Computed values

Calculations on monoclinic Sr2Bi2O5 (P21/c, no. 14) with HSE06 yield an electronic part of the relative permittivity (εel) of 4.47, an index of refraction of 2.12, a linear birefringence of 0.249, a sub-bandgap reflectance of 0.128 and an electronic contribution to the polarizability of 19.8 Å³ per formula unit.
Calculations on orthorhombic Fe2(HPO3)F2 (Pnma, no. 62) with HSE06 yield an electronic part of the relative permittivity (εel) of 2.77, an index of refraction of 1.66, a linear birefringence of 0.066, a sub-bandgap reflectance of 0.062 and an electronic contribution to the polarizability of 9.00 Å³ per formula unit.
With r²SCAN, we obtain for hexagonal Tb3WO6(BO3) (P63, no. 173) an electronic part of the relative permittivity (εel) of 4.13, an ionic dielectric constant of 10.6, an index of refraction of 2.03, a linear birefringence of 0.027, a sub-bandgap reflectance of 0.116 and an electronic contribution to the polarizability of 20.3 Å³ per formula unit.
Calculations on tetragonal La2MgTe4 (I-42d, no. 122) with HSE06 yield an electronic part of the relative permittivity (εel) of 9.82, an index of refraction of 3.13, a linear birefringence of 0.008, a sub-bandgap reflectance of 0.266 and an electronic contribution to the polarizability of 39.2 Å³ per formula unit.
With r²SCAN, we obtain for LaAlMoO6 (P312) an electronic part of the relative permittivity (εel) of 4.51, an ionic dielectric constant of 38.7, an index of refraction of 2.12, a linear birefringence of 0.058, a sub-bandgap reflectance of 0.129 and an electronic contribution to the polarizability of 14.7 Å³ per formula unit.
Calculations on Sr2CaSe3 (Immm) with HSE06 yield an electronic part of the relative permittivity (εel) of 4.78, an index of refraction of 2.19, a linear birefringence of 0.001, a sub-bandgap reflectance of 0.139 and an electronic contribution to the polarizability of 23.1 Å³ per formula unit.
With r²SCAN, we obtain for rhombohedral HgZnO2 (R-3m, no. 166) an electronic part of the relative permittivity (εel) of 6.13, an ionic dielectric constant of 4.98, an index of refraction of 2.48, a linear birefringence of 0.375, a sub-bandgap reflectance of 0.180 and an electronic contribution to the polarizability of 8.10 Å³ per formula unit.
Calculations on orthorhombic UO2Cl2 (Pnma, no. 62) with HSE06 yield an electronic part of the relative permittivity (εel) of 3.48, an index of refraction of 1.86, a linear birefringence of 0.290, a sub-bandgap reflectance of 0.091 and an electronic contribution to the polarizability of 11.6 Å³ per formula unit.
With HSE06, we obtain for LiGeNbO5 (Pnma) an electronic part of the relative permittivity (εel) of 3.53, an index of refraction of 1.88, a linear birefringence of 0.087, a sub-bandgap reflectance of 0.093 and an electronic contribution to the polarizability of 10.7 Å³ per formula unit. Experimentally, LiGeNbO5 (Pnma) has an electronic permittivity of 4.4 (single crystal, along c, polarized IR reflectance).
With HSE06, we obtain for LaSiTe3 (P21/c) an electronic part of the relative permittivity (εel) of 8.91, an index of refraction of 2.99, a linear birefringence of 0.044, a sub-bandgap reflectance of 0.248 and an electronic contribution to the polarizability of 27.8 Å³ per formula unit.
With r2SCAN+U and HSE06, we obtain for tetragonal MnNbMoO6 (P42nm, no. 102) an electronic part of the relative permittivity (εel) of 6.64, an ionic dielectric constant of 116, an index of refraction of 2.58, a linear birefringence of 0.133, a sub-bandgap reflectance of 0.194 and an electronic contribution to the polarizability of 16.2 Å³ per formula unit.
Calculations on tetragonal NiCo2F6 (P42/mnm, no. 136) with HSE06 yield an electronic part of the relative permittivity (εel) of 2.43, an index of refraction of 1.56, a linear birefringence of 0.028, a sub-bandgap reflectance of 0.048 and an electronic contribution to the polarizability of 7.96 Å³ per formula unit.